Calculations on BN (110) (F4̄3m)/InTaO₄ (110) (P2/c) with r2SCAN+rVV10 with HSE06 band edges yield a valence-band edge of the film above that of the substrate of 1.06 eV and a conduction-band edge of the film above that of the substrate of 1.50 eV.
Calculations on C5H5BBrNO2 [P21/c] with r2SCAN+rVV10 yield a b-axis hole mass mh,b of 0.93 m0, a mh* at 2° from [101̄] of 5.2 m0 and a m* of holes at 27° from the normal to (100) of 11 m0.
With r2SCAN shifted to the HSE06 gap, we obtain for Ba2ThRuO6 [C2/m] a static refractive index n(0) of 2.20, an ε∞ of 4.84, a n(589 nm) of 2.25, a zero-frequency electronic birefringence Δn(0) of 0.033, a birefringence at a wavelength of 589 nm of 0.117 and a threshold energy for direct absorption of 1 per micrometer of 1.93 eV.
With PET-MAD-S 1.6+D3(BJ) (machine-learned potential), we obtain for As₂S₂Se [R3̄m] a heat of formation of -0.12 eV atom⁻¹.
With PBEsol, we obtain for SnAg₄Se₅ [I4/m] (remark: without LO-TO splitting) a highest Γ-point phonon frequency of 169 cm^-1.
As measured, NbO2 (I41/a) has a volume of 11.72 Å³/atom (diffraction). Calculations on α-niobium(IV) oxide with r2SCAN yield a V/N of 11.8 Å^3/atom.
Calculations on Fe on In's site in BiInSe3 [R3m] with r2SCAN+rVV10 with HSE06 band edges yield an ε(0/1-) − Ev of 0.64 eV and an Ec − ε(0/1-) of 0.58 eV.
With r2SCAN, we obtain for MoTi₅CN₅ [P3m1] a density of electronic states g(E) within roughly 0.4 eV on either side of the Fermi level of 0.417 states/eV per atom.
With HSE06 + spin-orbit coupling, we obtain for Ca₂Ba₂As₂O [I4/mmm] an intrinsic thermopower at 600 K of -100 μV/K and an intrinsic thermopower at 900 K of -108 μV/K.
Calculations on cobalt monogermanide (CoGe) [P6/mmm] with MACE-MPA-0 (machine-learned potential) yield a lowest Γ-point phonon frequency excluding acoustic modes (imaginary reported as negative) of 44.05 cm^-1.
Calculations on CuTi₃S [Cmcm] with r2SCAN yield a theoretical density of 5.11 g cm⁻³, a decomposition energy ΔEd (compound minus competing phases) of 151 meV per atom, an atomisation energy per atom of 4.81 eV atom⁻¹ and a density of states at the Fermi level of 0.88 per eV per atom.
Calculations on Ga₆Cu₆Mg [Immm] with r2SCAN yield an ε2 at 3 eV excluding the intraband (Drude) term of 13 and an ε2 at 5 eV excluding the intraband (Drude) term of 5.9.
With r2SCAN, we obtain for In₄ZnLa [P2₁/m] a compression modulus of 57 GPa.
Calculations on ordered SrGa₂.₅Al₁.₅ [P4̄m2] with r2SCAN yield a heat of formation of -0.40 eV atom⁻¹.
With HSE06, we obtain for Si-site Ce in melt-quenched amorphous Si₄₂.₈₆N₅₇.₁₄ (remark: this method failed its lab check in oxides; a learned potential made the glass; the carrier often lies away from the defect) a CTL standard deviation across sites, (+1/0), relative to E_VBM of 0.35 eV.
With r2SCAN+U, we obtain for Ga₄Mn₃AcO₁₂ [Im3̄] a main component Vzz of the EFG tensor at Mn of 9.03 ×10²¹ V/m², an EFG asymmetry parameter η at the Mn site of 0.20, a size of the Mn NMR quadrupolar coupling CQ of 72.0 MHz, a highest ν_NQR(Mn) of 21.4 MHz, a main component Vzz of the EFG tensor at Ga of 0.44 ×10²¹ V/m² and an EFG asymmetry parameter η at the Ga site of 0.00.
Calculations on HfZn₆Ba₆S₁₄ [I4/mcm] with r2SCAN yield an energy separation between the two highest valence bands of 0.00 eV.
Calculations on a neutral Pt-on-Cu antisite defect (site 2 of 3) in Cu₅Pt₃ [R3̄m] (calculated in a cell of 32 atoms) with HSE06 yield a density of electronic states g(E) within roughly 0.4 eV on either side of the Fermi level of 0.302 states/eV per atom.
Calculations on ZrTh₂Ba₃As₆ [C2/m] with r2SCAN + spin-orbit coupling yield a r2SCAN gap with SOC of 0.10 eV.
With r2SCAN, we obtain for PdNi₂As [Cmcm] a 4p-projected electron count per As site in the occupied bands of 3.7 and a barycentre of the filled part of the As 4p band referenced to the Fermi energy of -5.52 eV.
With r2SCAN+rVV10, we obtain for AlBi₃Se₆ [Cmc2₁] a formation energy relative to the convex hull of 59 meV per atom, an atomisation energy per atom of 3.28 eV atom⁻¹, a theoretical density of 6.76 g cm⁻³ and a formation energy with SOC of -0.433 eV atom⁻¹.
Calculations on TiMn₇Ca₃Sr₅O₂₄ [Cm] with r2SCAN+U yield an electron effective mass for density of states calculations of 1.7 m0, an effective density of states for electrons at T = 300 K of 5.6e+19 cm^-3, a gap to the next-higher conduction band in the same spin channel of 0.00 eV, a separation between the spin-up and spin-down conduction band minima of 0.00 eV, an effective mass of holes of 1.7 m0 and a hole DOS mass mdh of 2.4 m0.
Calculations on HfCu3S4 [P-43m] with PET-OMat-S (machine-learned potential) yield a GH of 20.29 GPa, a VRH Young's modulus of 51.15 GPa, an elastic stiffness c11 of 80.31 GPa, an elastic stiffness c12 of 13.22 GPa, an elastic stiffness c44 of 14.32 GPa and a VRH Poisson's ratio of 0.260.
With r2SCAN+U, we obtain for UCdNa₂Br₈ [P2/m] a formation energy relative to the convex hull of 42 meV per atom and a theoretical density of 4.40 g cm⁻³.
With r2SCAN, we obtain for double perovskite TaInCa₂O₆ (for T = 600 K) a lattice thermal conductivity κL of 2.8 W/mK, a monoisotopic lattice thermal conductivity of 2.8 W/mK, a κL at 100 nm grain size of 2.4 W/mK, a lattice thermal diffusivity (D_lat) of 0.89 mm²/s, a heat capacity at constant volume (Cv) of 3.11 MJ/(m³ K) and a heat-capacity-weighted mean anharmonic linewidth relative to frequency (%) of 5.7.
Calculations on NpCu₂Ra₂S₅ [C2/m] with r2SCAN yield a formation energy relative to the convex hull of 0.0 meV per atom, an atomisation energy per atom of 4.66 eV atom⁻¹, a theoretical density of 6.64 g cm⁻³ and a formation energy with SOC of -1.669 eV atom⁻¹.
With G0W0+BSE, we obtain for Al₂ScLaO₆ [P3̄m1] (uniaxial [112̄0] strain of +1%) (remark: doubtful) a binding energy of the lowest Q = 0 exciton of 0.630 eV and a lowest bright exciton energy of 5.036 eV.
With r2SCAN, we obtain for Ir₂MgGe [Fm3̄m] a CIE L* of 75, an a* (CIELAB colour) of 3, a colour coordinate b* of 0.00 and a chroma in the CIE L*a*b* colour space of 3.
With r2SCAN, we obtain for W₂VTa [Fm3̄m] a V/N of 15.7 Å^3/atom.
With r2SCAN+rVV10, we obtain for ordered ZnTe₀.₈Se₀.₂ [P3m1] a theoretical density of 5.64 g cm⁻³, a decomposition energy ΔEd (compound minus competing phases) of 23 meV per atom and an atomisation energy per atom of 2.68 eV atom⁻¹.
With r2SCAN, we obtain for Mg30CdZnO32 [P4/mmm] an ω_max of 718 cm^-1, a highest zone-centre LO frequency of 713 cm^-1, a mean vibrational frequency of 388 cm^-1, a Debye temperature from the mean phonon frequency of 745 K, a max. phononic bandgap width of 17 cm^-1 and a ZPVE of 72.2 meV per atom.
Calculations on GeTe2 [I-42d] with r2SCAN+rVV10 yield a mean linear CTE at 300 K of 9.8 ppm/°C, a mean coefficient of linear thermal expansion from 300 to 1000 K of 9.9 ppm/°C, a coefficient of thermal expansion at 300 K in the full quasiharmonic approximation of 11.1 ppm/°C, a mode-averaged Grüneisen parameter ⟨γ⟩ at T = 300 K of 0.31, a thermal pressure coefficient at 300 K of 0.36 MPa/K and a ΔVZP/V_static of 0.10 % of volume.